Simulation summary

With r2SCAN+SOC, we obtain for PbYCuSe2S [Cmcm] a spin-splitting energy ΔE (VB) of 0.00 meV, a spin-splitting parameter α of the valence band of 0.00 eV Å, a spin splitting of the conduction band of 0.00 meV and a conduction-band spin-splitting coefficient α of 0.00 eV Å.
Calculations on BiTlO₂ [C2/c] with r2SCAN+rVV10 yield a minimum bismuth–oxygen bond distance d_min of 2.14 Å and a minimum thallium–oxygen bond distance d_min of 2.54 Å.
Calculations on La4IrSe3 [Cmmm] with optB86b-vdW yield a formation energy from the elements of -1.7 eV per atom.
With r2SCAN+D3(BJ), we obtain for CO2 [R-3m] a strong optical absorption onset E_onset at 10 μm⁻¹ of 8.470 eV, a R(589 nm) of 4.689 %, a real refractive index (589 nm) of 1.553, an optical constant k at λ = 589 nm of 0.000, a real refractive index (193 nm) of 1.779 and an optical constant k at λ = 193 nm of 0.000. In the lab, CO2 (solid, Pa-3) shows a refractive index of 1.41 (at 589 nm).
Calculations on titanium ditelluride (TiTe₂) [R-3m] with r2SCAN+rVV10 yield a modulus of elasticity in shear of 14.6 GPa, an elastic modulus (E) of 37.3 GPa, a transverse contraction ratio of 0.28, a density ρ of 5.94 g/cm^3, a bulk modulus under hydrostatic loading of 25.6 GPa and a universal elastic anisotropy index of 3.0. In experiments on TiTe2 (1T, CdI2-type trigonal, P-3m1), the bulk modulus is 28.6 GPa (powder, high-pressure synchrotron XRD). In experiments on TiTe2 (CdI2 type, P-3m1), the density is 6.26 g/cm³ (X-ray diffraction).
With r2SCAN, we obtain for In₃Ba₅ [P4/ncc] a density of states at the Fermi energy of 0.85 per eV per atom.
With r2SCAN+rVV10, we obtain for Zn2Br3Cl [Pmm2] a me* along b of 0.30 m₀, an electron effective mass along a of 0.33 m₀ and an effective mass of electrons along the crystallographic c axis of 0.35 m₀.
With r2SCAN, we obtain for PtTi₂P₂ [P6₃/mmc] a reflectivity (450 nm) of 49 %, a reflectivity (550 nm) of 47 %, a reflectivity (633 nm) of 54 % and a reflectivity (650 nm) of 54 %.
With r2SCAN, we obtain for PtNi₄La₂Ge₃ [P-4m2] (remark: metallic, and in good metals electrons carry most of the heat) a Pugh ratio (K/G) of 3.63, a longitudinal sound velocity of 4.41 km/s, a transverse elastic wave velocity vt of 1.98 km/s, an average sound velocity of 2.23 km/s, a Debye temperature of 258 K and a minimum lattice thermal conductivity κ_min of 0.70 W m-1 K-1.
Calculations on MoWSe6 [P4mm] with PBEsol yield a formation energy from the elements of 0.2 eV per atom.
With r2SCAN, we obtain for the (11-20) surface of RhCaSr₃O₆ [R-3c] (2 Sr termination above 2 O) a change in distance of the outermost Sr atoms from the slab midplane on relaxation of -0.24 Å.
With r2SCAN, we obtain for a dilute Cr impurity in CuAu-I-type platinum manganese (remark: it replaces Mn) a solution energy at the solubility limit of -0.25 eV, a relaxation volume ΔV_rel of -0.2 Å³ per solute atom and a magnetic moment of the solute atom of 3.4 μ_B.
Calculations on Ni₂AuCa₂ [Immm] with r2SCAN yield an electrical resistivity at 300 K of 14 μΩ cm.
Calculations on La4BiSbAsTe [P-1] with r2SCAN yield a D(E) averaged from about 0.4 eV below to about 0.4 eV above EF of 0.331 states/eV per atom and a ΔE_mix vs. P-1 La₄BiAs₂Te and P-1 La₄BiSb₂Te of -4.010 meV atom⁻¹.
Calculations on conduction electrons in CsGeTaS₅ [P-1] with r2SCAN+SOC (remark: The undoped crystal's own electrons and holes change the coefficient by 10 μV/K or more up to 10¹⁸ per cm³ at 900 K, and the second set's often at heavier doping and lower temperature too. Those values hang on the gap, and on giving electrons and holes the same relaxation time. r2SCAN usually makes a gap too narrow. HSE06 gives these bands a gap of 1.70 eV) yield a maximum power factor divided by relaxation time at room temperature of 9.6 ×10¹⁰ W/(m K² s), a maximum power factor divided by relaxation time at 600 K of 19 ×10¹⁰ W/(m K² s) and a maximum power factor divided by relaxation time at 900 K of 26 ×10¹⁰ W/(m K² s).
Calculations on Ru₂CoNb [P4/mmm] with r2SCAN yield a volume per atom of 14 Å³/atom.